Calculated properties

GGA-PBEsol gives B2 MgY [Pm-3m, no. 221] an elastic constant C33 of 52.6 GPa, an elastic constant C44 of 39.8 GPa and an elastic constant C66 of 39.8 GPa. When it is measured, the C44 is 39 GPa.
r2SCAN meta-GGA predicts that orthorhombic potassium pentazolate [Pnma, no. 62] has a K-projected ⟨ω_ph⟩ of 115 1/cm and a N-projected ⟨ω_ph⟩ of 679 1/cm.
r2SCAN meta-GGA predicts that a (11-2)-oriented monoclinic As2BaO8Ti surface [C2/m, no. 12] has an E_surf of 0.59 J m-2.
r2SCAN meta-GGA predicts that hexagonal Mg5Sr [P6/mmm, no. 191] has a G of 22.1 GPa, a modulus of elasticity of 53.6 GPa, a Poisson's coefficient ν of 0.21, a ρ of 2.08 g/cc, a bulk modulus B of 31.3 GPa and a universal anisotropy index A^U of 0.23.
r2SCAN meta-GGA gives LaPd5Ge2 [Immm] an average volume per atom of 17.7 A^3/atom.
PBEsol+DMFT at 600 K with a fixed double counting, paramagnetic gives trigonal Ba2Ni3 [P-3m1, no. 164] (double counting: fixed, bands: pbesol, kelvin: 600) a computed paramagnetic-phase band gap from dynamical mean-field theory of 0.0 eV, a DFT+DMFT mass enhancement factor of 1.48, a DMFT Sommerfeld coefficient per mole of formula units of 16.2 mJ/(mol K²), a largest persistent on-site moment along one axis in the paramagnetic DMFT solution of 0.16 Bohr magnetons and a largest single-axis instantaneous local moment from dynamical mean-field theory of 0.98 Bohr magnetons.
r2SCAN+rVV10 predicts that RbNaIn2I6 [R3] has an energy above the convex hull of 75 meV per atom, a cohesive energy E_c of 2.53 eV per atom, a ρ of 4.34 g/cc and a formation energy with SOC of -0.923 eV per atom.
r2SCAN meta-GGA predicts that tetragonal AlHf2Ir2Ni2Zn [P-4m2, no. 115] has a per-atom electron population of the occupied Zn(3d) states of 9.9, a barycentre of the filled part of the Zn 3d band referenced to the Fermi energy of -7.35 eV, a per-atom electron population of the occupied Al(3p) states of 2.4 and a barycentre of the filled part of the Al 3p band referenced to the Fermi energy of -4.03 eV.
r2SCAN meta-GGA gives Y4PdIn3 [P4/mmm] a reflectance at 450 nm of 56 %, a reflectance at 550 nm of 53 %, a reflectance at 633 nm of 51 % and a reflectance at 650 nm of 51 %.
r2SCAN meta-GGA predicts that monoclinic Bi2CsO5Rb3 [Cm, no. 8] has an electron effective mass m* of 1.40 m_0.
r2SCAN meta-GGA gives monoclinic BaP2Pt3 [C2/m, no. 12] an elastic tensor component C44 of 63.1 GPa, an elastic tensor component C55 of 58.4 GPa, an elastic tensor component C66 of 17.5 GPa, an elastic tensor component C15 of 37.2 GPa, an elastic tensor component C25 of -20.9 GPa and an elastic tensor component C35 of -32.2 GPa.
vdW-DF2 predicts that rhombohedral RhS6Sc3 [R-3, no. 148] has a ΔE_f of -1.68 eV per atom.
Tersoff (force field) gives rhombohedral Ge7Si3 [R3m, no. 160] (+1.6% biaxial strain in the (11-20) plane) a frequency of the lowest Γ-point optical mode (negative values denote imaginary frequencies) of 65.43 1/cm.
r2SCAN meta-GGA gives Sc2O [I41/amd] a product λ⟨ω²⟩ of EPC constant and mean square phonon frequency in r2SCAN, with any SOC correction of 293 meV², a r2SCAN logarithmically averaged phonon energy ħω_log, with the spin-orbit coupling correction if any of 27.0 meV and a μ₀H_c(0 K) of 0 mT.
r2SCAN meta-GGA gives tetragonal Ag3AlBa2Ga4 [P-4m2, no. 115] an unscreened free-carrier plasma energy ħω_p of 4.42 eV, a smallest eigenvalue of the unscreened plasma frequency tensor of 3.20 eV, a ħω of the lowest plasmon of 11.20 eV, a quasi-static Q_LSPR (−ε_1/ε_2) at 633 nm of 0.54, a solar absorptance of an opaque sample of 36 % and a daylight transmittance of a 10 nm film of 33 %.
r2SCAN meta-GGA predicts that NaTi2SnB3 [P-3m1] has a computed band gap of 0.00 eV.
r2SCAN meta-GGA predicts that monoclinic F5O2Rb3 [Cc, no. 9] has an electron DOS mass m_de of 23 m_0, an effective density of states in the conduction band at 300 K of 2.7e+21 per cm³, a separation between the lowest conduction band and the next one of the same spin of 0.02 eV, an effective hole mass for density of states calculations of 40 m_0, a valence band effective density of states N_v at 300 K of 6.5e+21 per cm³ and an energy separation to the next valence band of the same spin of 0.01 eV.
HSE06 hybrid DFT gives Y3As2Bi [P-3m1] (-1.6% biaxial strain in the (0001) plane) a frequency of the lowest Γ-point optical mode (negative values denote imaginary frequencies) of 82.87 1/cm.
r2SCAN meta-GGA predicts that LiAcSi [P63/mmc] has an average volume per atom of 25.8 A^3/atom.
r2SCAN meta-GGA predicts that triclinic F8RbScSn2 [P-1, no. 2] has a distance between the nearest scandium and fluorine atoms of 2.00 Å, a distance between the nearest tin and fluorine atoms of 2.04 Å and a distance between the nearest rubidium and fluorine atoms of 2.80 Å.
r2SCAN meta-GGA gives trigonal Cd3MgSe6Zn2 [P3m1, no. 156] (+1.6% biaxial strain in the (11-20) plane) a frequency of the lowest Γ-point optical mode (negative values denote imaginary frequencies) of 23.44 1/cm.
r2SCAN meta-GGA gives the (001) surface of Ba12HgPt5O18 [P-1] a surface IP of 1.95 eV.
r2SCAN + spin-orbit coupling gives monoclinic CsN4ReTh [P21/m, no. 11] a band gap E_g including spin-orbit coupling (r2SCAN) of 2.69 eV.
r2SCAN+rVV10 predicts that rhombohedral lead diselenide [R-3m, no. 166] has a computed band gap of 0.00 eV.
r2SCAN meta-GGA gives orthorhombic CuLa2Si3 [Fmmm, no. 69] a per-atom electron population of the occupied La(5d) states of 2.3, a barycentre of the filled part of the La 5d band referenced to the Fermi energy of -2.26 eV, a per-atom electron population of the occupied La(4f) states of 0.1, a barycentre of the filled part of the La 4f band referenced to the Fermi energy of -2.04 eV, a per-atom electron population of the occupied Cu(3d) states of 9.7 and a barycentre of the filled part of the Cu 3d band referenced to the Fermi energy of -3.67 eV.
r2SCAN meta-GGA gives orthorhombic PtSeSn [Pca21, no. 29] a vibrational Helmholtz free energy at 50 K of 27 meV per atom, a vibrational Helmholtz free energy at 100 K of 23 meV per atom, a vibrational Helmholtz free energy at 200 K of 3 meV per atom, a vibrational Helmholtz free energy at 298 K of -29 meV per atom, a vibrational Helmholtz free energy at 600 K of -169 meV per atom and a vibrational Helmholtz free energy at 1000 K of -414 meV per atom.
DFT-LDA predicts that Ca4P2HI [R-3m] (remark: doubtful: it includes the strain energy of another functional's geometry) has a ΔE_f of -1.25 eV per atom.
HSE06 hybrid DFT gives Al on Zr's site next to Mg on Hf's site in HfZrO4 [Pc] (an ordered alloy) (remark: the host may rearrange around Al_Zr–Mg_Hf(-1); Al_Zr–Mg_Hf can rearrange into a lower defect) an ε(-/3-) − E_v of 1.54 eV and an E_c − ε(-/3-) of 4.05 eV.
r2SCAN+rVV10 predicts that hexagonal boron nitride (remark: without LO-TO splitting) has an ω_max(Γ) of 1371 1/cm. Experimentally, it has a highest zone-centre phonon of 1370 cm⁻¹ (hexagonal, Lorentz oscillator parameters from literature infrared data).
r2SCAN with HSE06 band edges gives a Ga antisite on the Al site (GaAl) in monoclinic AlGaO3 (in the growth that favours it most) a defect formation energy at mid-gap of 0.15 eV.
r2SCAN meta-GGA gives CaMg6ZnO8 [P4/mmm] (at 600 K) a phononic part of the thermal conductivity for heat flow along the crystallographic a axis of 5.7 W m⁻¹ K⁻¹, a lattice contribution to the b-axis thermal conductivity of 5.7 W m⁻¹ K⁻¹ and a phonon thermal conductivity parallel to c of 5.9 W m⁻¹ K⁻¹.
r2SCAN+rVV10 predicts that tetragonal F2InTl [P4mm, no. 99] has a ΔE_f of -1.90 eV per atom.